DFT results

Cu1 O6 Y3 [P2/m]
functional: r2SCAN+D3(BJ)
remark: doubtful: it includes the strain energy of another functional's geometry
formation energy from the elements: -3.1 eV/atom

normal spinel Mg2SnO4 [Fd-3m]
functional: HSE06 hybrid DFT
formation energy from the elements: -2.4 eV/atom

Ba3Rh2H12 [P-3m1]
functional: r2SCAN meta-GGA
formation energy from the elements: -0.6 eV/atom

Mo1 Nb1 S3 Se1 [P3m1]
functional: SCAN+rVV10
formation energy from the elements: -1.0 eV/atom

Sr4ZnO5 [I4/mmm]
functional: MACE-MPA-0 (machine-learned potential)
formation energy from the elements: -2.5 eV/atom

ZrRhPtPd [Pmmm]
functional: mBEEF
formation energy from the elements: -1.0 eV/atom

Nb8MoC9 [I4/mmm]
functional: r2SCAN meta-GGA
formation energy from the elements: -0.5 eV/atom

Cu1 In5 Sr1 [Cmmm]
functional: r2SCAN meta-GGA
formation energy from the elements: -0.3 eV/atom

Fe2NiP [I-4]
functional: r2SCAN meta-GGA
formation energy from the elements: -0.3 eV/atom

Cl1 In1 Ra3 S4 [I4/mcm]
functional: r2SCAN+rVV10
formation energy from the elements: -2.1 eV/atom

Cd2 Ce1 [P6/mmm]
functional: r2SCAN meta-GGA
formation energy from the elements: -0.4 eV/atom

BaGeN2 [Cmce]
functional: r2SCAN+rVV10
formation energy from the elements: -0.8 eV/atom

rutile-type rhenium dioxide
functional: r2SCAN meta-GGA
formation energy from the elements: -1.5 eV/atom
measured: ReO2 (phase not stated): formation enthalpy = -423 kJ/mol (298 K)

antimony telluroiodide [C2/m]
functional: r2SCAN+rVV10
formation energy from the elements: -0.3 eV/atom
measured: formation enthalpy = -55.9 kJ/mol (at 298 K, by electromotive force measurements)

Ca2 N3 Ta1 [C2/m]
functional: SevenNet-0 (machine-learned potential)
formation energy from the elements: -1.3 eV/atom

Au1 La2 Li1 O2 S2 [P-4m2]
functional: DFT (PBEsol)
formation energy from the elements: -2.3 eV/atom

Ir1 Ta1 Ti2 [Ama2]
functional: r2SCAN meta-GGA
formation energy from the elements: -0.6 eV/atom

As1 Ga1 Mo1 [P4/nmm]
functional: r2SCAN+SOC
formation energy from the elements: -0.3 eV/atom

Mg1 Ni2 Ta1 [P4/mmm]
functional: DFT (PBEsol)
formation energy from the elements: -0.2 eV/atom

Ba4Zn3 [I4/mmm]
functional: r2SCAN+rVV10
formation energy from the elements: -0.1 eV/atom

TaW2S4Se2 [Cm], sheet, 1 layer
functional: r2SCAN+D3(BJ)
formation energy from the elements: -0.9 eV/atom

ordered Na0.5Li0.5BC [P-3m1], periodic 1/1 multilayer
functional: DFT (PBEsol)
formation energy from the elements: -0.2 eV/atom

NaPuO(AsO4) [C2/c]
functional: r2SCAN+U
formation energy from the elements: -2.4 eV/atom

barium oxide [P63/mmc]
functional: r2SCAN meta-GGA
formation energy from the elements: -2.8 eV/atom
measured: BaO (Fm-3m): formation enthalpy = -548 kJ/mol, or -2.84 eV/atom (quoted experimental value)

Br4 I2 Rb2 W1 [I4/mmm]
functional: r2SCAN+U+rVV10
formation energy from the elements: -1.1 eV/atom

Ag2 Ga1 Mn1 Se4 [Ama2]
functional: r2SCAN meta-GGA
remark: doubtful: it includes the strain energy of another functional's geometry
formation energy from the elements: -0.5 eV/atom

ZnGaSn [Fmmm]
functional: BEEF-vdW
formation energy from the elements: 0.1 eV/atom

Al2 Cr3 Fe1 [P4mm]
functional: r2SCAN meta-GGA
formation energy from the elements: -0.1 eV/atom

Pd5 Te2 [C2/c]
functional: r2SCAN meta-GGA
formation energy from the elements: -0.2 eV/atom

C2 Cd1 Ge1 Zr4 [P-6m2]
functional: PET-MAD-S 1.6 (machine-learned potential)
formation energy from the elements: -0.8 eV/atom

Al2 Ba1 Po4 [I422]
functional: BEEF-vdW
formation energy from the elements: -0.7 eV/atom

Ni2GaSbO6 [R3]
functional: r2SCAN meta-GGA
formation energy from the elements: -1.5 eV/atom